r2SCAN meta-GGA predicts that HfZnCu2S2Te2 in Fmm2, No. 42 (P = 4 GPa) (remark: without LO-TO splitting) has a highest phonon wavenumber at q = 0 (without LO–TO splitting) of 372 cm-1.
DFT (PBEsol) gives Mn3FeB2 in Fmm2, No. 42 (under biaxial strain of +2% in the (001) plane) (remark: without LO-TO splitting) a highest phonon wavenumber at q = 0 (without LO–TO splitting) of 625 cm-1.
DFT (PBEsol) predicts that AuCuY2 in Fm-3m, No. 225 (at the lattice parameters of Y2CuGa) (remark: without LO-TO splitting) has a highest phonon wavenumber at q = 0 (without LO–TO splitting) of 164 cm-1.
rVV10 gives AsSBr in P2_1/m, No. 11 (remark: without LO-TO splitting) a highest phonon wavenumber at q = 0 (without LO–TO splitting) of 310 cm-1.
DFT (PBEsol) gives AlCsSe2 in C2/c, No. 15 (remark: without LO-TO splitting) a highest phonon wavenumber at q = 0 (without LO–TO splitting) of 434 cm-1.
As measured, BeO (bromellite, P63mc) has a highest zone-centre phonon of 1097 cm⁻¹ (Raman). PET-OMAD-S (machine-learned potential) gives beryllium monoxide in P6_3/m, No. 176 (remark: without LO-TO splitting) a highest phonon wavenumber at q = 0 (without LO–TO splitting) of 1039 cm-1.
DFT-LDA predicts that Zn3S2Te in Imm2, No. 44 (remark: without LO-TO splitting) has a highest phonon wavenumber at q = 0 (without LO–TO splitting) of 331 cm-1.
SevenNet-l3i5 (machine-learned potential) gives AuPtBa2 in Amm2, No. 38 (remark: without LO-TO splitting) a highest phonon wavenumber at q = 0 (without LO–TO splitting) of 92 cm-1.
When CaF2 (Fm-3m) is measured, the highest zone-centre phonon is 323 cm⁻¹ (fluorite, single crystal, 300 K, Raman spectroscopy). vdW-DF3-opt1 gives CaF2 in Fm-3m (remark: without LO-TO splitting) a highest phonon wavenumber at q = 0 (without LO–TO splitting) of 328 cm-1.
In experiments on In2O3 (R-3c), the highest zone-centre phonon is 590 cm⁻¹ (the highest Raman-active mode, of Eg symmetry, at room temperature, by Raman scattering, on a powder). r2SCAN meta-GGA predicts that corundum-type In2O3 in R-3c (remark: without LO-TO splitting) has a highest phonon wavenumber at q = 0 (without LO–TO splitting) of 611 cm-1.
DFT (PBEsol) gives Pd3Al in Pm-3m, No. 221 (remark: without LO-TO splitting) a highest phonon wavenumber at q = 0 (without LO–TO splitting) of 240 cm-1.
DFT (PBEsol) gives Ga2RuSc6 in P-62m, No. 189 (remark: without LO-TO splitting) a highest phonon wavenumber at q = 0 (without LO–TO splitting) of 260 cm-1.
PET-OMat-S (machine-learned potential) predicts that In2NiCo4Ru in R-3m, No. 166 (remark: without LO-TO splitting) has a highest phonon wavenumber at q = 0 (without LO–TO splitting) of 234 cm-1.
PET-OMat-S (machine-learned potential) gives Ag2AsS3 in Imm2, No. 44 (under biaxial strain of -1.5% in the (100) plane) (remark: without LO-TO splitting) a highest phonon wavenumber at q = 0 (without LO–TO splitting) of 351 cm-1.
DFT (PBEsol) predicts that BeNaAs in P4/nmm, No. 129 (remark: without LO-TO splitting) has a highest phonon wavenumber at q = 0 (without LO–TO splitting) of 534 cm-1.
SevenNet-0 (machine-learned potential) gives Al3IrLa in I4mm, No. 107 (remark: doubtful: it relaxed to a cell whose proportions differ from the given one's by over 8%; without LO-TO splitting) a highest phonon wavenumber at q = 0 (without LO–TO splitting) of 317 cm-1.